DFT results

Task: estimate the LDA result for BaEr2ZnO5 (Pnma, orthorhombic).
Answer: ΔH_f -3.29 eV/atom

Q: What does r2SCAN with HSE06 band edges give for N vacancy in CdGeN2 (Pna21) (site 4a at 0.11 0.16 0.42, in equilibrium with the phases into which the crystal would decompose) (remark: further charges may be stable)?
A: The E_f(q = +3, E_F = E_VBM) is -1.06 eV, the E_f(q = +2, E_F = E_VBM) is -0.45 eV, the E_f(q = +1, E_F = E_VBM) is 0.10 eV and the E_f(q = 0, E_F = E_VBM) is 2.35 eV.

Task: estimate the r²SCAN result for a TaSn2/AlN(0001) Schottky junction.
Answer: interfacial energy σ 1.85 J m-2

Task: estimate the PBEsol+DMFT result for Mo4C3 (I4/mmm, tetragonal).
Answer: long-time d-shell moment in the paramagnet (maximum over sites) 0.072 Bohr magnetons, largest instantaneous d-shell moment m_inst 1.743 Bohr magnetons and quasi-particle mass in units of the bare band mass 1.099

Q: What does r2SCAN+rVV10 give for BaGa2I4 (C2/m)?
A: The ΔH_f is -0.97 eV/atom.

Task: estimate the r2SCAN+SOC result for Hf substituting for In in Nb3In (Pm-3n) (1 in 8).
Answer: near-Fermi-level density of states (DOS, window half-width ≈ 0.4 eV) 1.133 states/eV per atom

Q: What does r²SCAN give for SrNi4B (P6/mmm, hexagonal)?
A: The electronic DOS at the Fermi energy is 0.50 per eV per atom.

Task: estimate the HSE06 result for AgCuGa2Se2Te2 (C2, monoclinic).
Answer: ΔH_f -0.49 eV/atom

Q: What does r2SCAN with spin–orbit coupling give for hole-type charge carriers in RhSnSbO6 (P42nm, tetragonal) (remark: The undoped crystal's own electrons and holes change the coefficient by 10 μV/K or more up to 10¹⁸ per cm³ at 900 K, and the second set's often at heavier doping and lower temperature too. Those values hang on the gap, and on giving electrons and holes the same relaxation time. r2SCAN usually makes a gap too narrow. HSE06 gives these bands a gap of 2.65 eV; The holes are so heavy that they may hop rather than move in bands, which the calculation assumes)?
A: The thermoelectric power at 900 K and a carrier density of 1e+18 cm⁻³ is 320 μV/K, the thermoelectric power at 900 K and a carrier density of 1e+19 cm⁻³ is 660 μV/K, the thermoelectric power at 900 K and a carrier density of 1e+20 cm⁻³ is 469 μV/K and the thermoelectric power at 900 K and a carrier density of 1e+21 cm⁻³ is 269 μV/K.

Q: What does r²SCAN give for YNi2In (Pmma, orthorhombic)?
A: The shear modulus μ is 47.4 GPa, the Young's modulus E is 122 GPa, the transverse contraction ratio is 0.29, the crystal density is 7.56 g/cc, the bulk modulus B is 98.1 GPa and the elastic anisotropy (universal index) is 1.1.

Q: What does r²SCAN give for ScNi2As2 (P4/nmm)?
A: The principal component of the electric field gradient at the scandium site is 1.03 ×10²¹ V/m², the quadrupole asymmetry parameter for scandium is 0.00, the magnitude of the Sc quadrupole coupling constant is 5.46 MHz and the highest nuclear quadrupole resonance frequency of scandium is 1.17 MHz.

Task: estimate the PBEsol result for Hf2PdSi2 (P4/mbm, tetragonal).
Answer: near-Fermi-level density of states (DOS, window half-width ≈ 0.2 eV) 0.357 states/eV per atom

Q: What does PET-MAD-S 1.6 (machine-learned potential) give for Ta2W3Mo2 (R-3m, rhombohedral)?
A: The second-order elastic constant C44 is 97.05 GPa, the Poisson's ratio (Voigt–Reuss–Hill average) is 0.291, the aggregate compressional wave velocity V_P is 4.534 km/s, the aggregate shear-wave velocity V_S is 2.461 km/s and the Θ_D (elastic) is 321.9 K.

Q: What does r2SCAN+rVV10 give for C24H18Cl2N2PdS2 (P-1)?
A: The magnitude of the S quadrupole coupling constant is 28.1 MHz, the highest nuclear quadrupole resonance frequency of sulfur is 15.1 MHz, the principal component of the electric field gradient at the chlorine site is 17.6 ×10²¹ V/m², the quadrupole asymmetry parameter for chlorine is 0.21, the magnitude of the Cl quadrupole coupling constant is 34.7 MHz and the highest nuclear quadrupole resonance frequency of chlorine is 17.5 MHz.

Q: What does r²SCAN give for HfSiAs (P4/nmm, tetragonal)?
A: The mean atomic volume is 17.7 Å³/atom.

Q: What does r²SCAN give for K2La2IrO7 (R-3c, rhombohedral)?
A: The energy above the convex hull is 0.0 meV atom⁻¹, the E_coh per atom is 5.39 eV/atom, the crystal density is 6.03 g/cc and the formation energy with SOC is -2.348 eV/atom.

Task: estimate the r²SCAN result for RbK2Zn2F7 (I4/mmm, tetragonal) (at a temperature of 300 K).
Answer: a-axis lattice thermal conductivity of a single 100 nm grain 2.1 W/m-K, κ_L along b in a single 100 nm grain 2.1 W/m-K and κ_L along c in a single 100 nm grain 1.1 W/m-K

Q: What does r2SCAN+rVV10 with HSE06 band edges give for a substitutional nitrogen impurity at the tellurium site (NTe) in HgZn2Te3 (Cc, monoclinic) (site 4a: 0.13 0.26 0.87)?
A: The charge-state transition level (-1/0) referenced to the VBM is 0.03 eV and the charge-state transition level (-1/0) under the CBM is 1.41 eV.

Q: What does r2SCAN+rVV10 give for Pd2TiTe3 (P21/m, monoclinic)?
A: The principal component of the electric field gradient at the titanium site is -1.05 ×10²¹ V/m², the quadrupole asymmetry parameter for titanium is 0.62, the magnitude of the Ti quadrupole coupling constant is 6.29 MHz and the highest nuclear quadrupole resonance frequency of titanium is 1.29 MHz.

Q: What does r²SCAN give for CaRh4In6 (I-42m, tetragonal)?
A: The ε_2 at 0.5 eV excluding the intraband (Drude) term is 85, the ε_2 at 0.75 eV excluding the intraband (Drude) term is 48, the ε_2 at 1 eV excluding the intraband (Drude) term is 41, the ε_2 at 1.25 eV excluding the intraband (Drude) term is 26, the ε_2 at 1.5 eV excluding the intraband (Drude) term is 20 and the ε_2 at 2 eV excluding the intraband (Drude) term is 16.

Task: estimate the r2SCAN with HSE06 band edges result for Li on Zn's site in chalcopyrite ZnGeAs2 (I-42d) (in the growth that favours it most).
Answer: midgap formation energy 0.23 eV

Task: estimate the r²SCAN result for Y4NS3 (Cmmm, orthorhombic) (remark: metallic, and in good metals electrons carry most of the heat).
Answer: electronic contribution to the thermal conductivity at room temperature (Wiedemann–Franz law) 19 W/m-K, bulk-to-shear modulus ratio 1.52, longitudinal wave speed c_L 6.35 km/s, transverse wave speed c_T 3.76 km/s, average sound velocity 4.16 km/s, θ_D 460 K and minimal lattice thermal conductivity (k_min) 1.1 W/m-K

Task: estimate the r²SCAN result for Ba2In7Si (P-4m2).
Answer: crystal density 6.25 g/cc

Task: estimate the phonons at Γ and the response to a field (r2SCAN+rVV10) result for α-bismuth tantalate (temperature: 600, bands: hse06, carriers: electrons, doping: 19).
Answer: effective polar optical phonon energy 63 meV

Q: What does SevenNet-l3i5 (machine-learned potential) give for Ti2CoPd (Cmmm)?
A: The second-order elastic constant C44 is 42.01 GPa, the Poisson's ratio (Voigt–Reuss–Hill average) is 0.392, the aggregate compressional wave velocity V_P is 4.913 km/s, the aggregate shear-wave velocity V_S is 2.069 km/s and the Θ_D (elastic) is 285.1 K.

Task: estimate the HSE06@PBE result for potassium tetrachloroaurate(III) (P21/c, monoclinic) (under uniaxial strain of +2.4% in the [010] direction).
Answer: calculated band gap 2.79 eV

Task: estimate the r²SCAN result for Cd on Cd2SeTe(001).
Answer: interfacial energy σ 0.423 J m-2

Q: What does r²SCAN give for La2Zn (I4/mmm, tetragonal)?
A: The saturation magnetic polarisation J_s is 0.12 T and the spin polarisation at the Fermi level is 6 %.

Q: What does r²SCAN give for Ba5Nb4O15 (P-3m1)?
A: The average Bader volume of Ba is 21.8 Å3, the average Bader volume of Nb is 9.2 Å3 and the average Bader volume of O is 13.3 Å3.

Q: What does r2SCAN+rVV10 shifted to the HSE06 gap give for CdNpO2(TeO3)2 (C2/m, monoclinic)?
A: The refractive index in the long-wavelength limit is 1.99, the electronic dielectric constant is 3.98, the n(589 nm) is 2.04, the long-wavelength Δn is 0.190, the optical birefringence at 589 nm is 0.194 and the Abbe number is 32.

Q: What does HSE06+D3 give for neon (Fm-3m, cubic)?
A: The calculated min. direct gap is 14.71 eV and the Poisson's ratio (Voigt–Reuss–Hill average) is 0.297.
As measured, Ne (Fm-3m) has a band gap of 21.58 eV (at an unstated temperature, by optical transmission, on a film).

Task: estimate the r²SCAN result for WCr (Pm-3m, cubic).
Answer: distance between the nearest tungsten and chromium atoms 2.61 angstrom